{"compound": "zinc-blende GaAs", "method": "LDA", "remark": "without LO-TO splitting", "top zone-centre optical mode [1/cm]": 272, "experimental value": "highest zone-centre phonon = 268.2 cm⁻¹ (far-infrared ellipsometry)"}
{"compound": "cristobalite-type BAsO4", "space_group": "I-4", "system": "at a pressure of 5 GPa", "method": "PBEsol", "remark": "without LO-TO splitting", "top zone-centre optical mode [1/cm]": 946}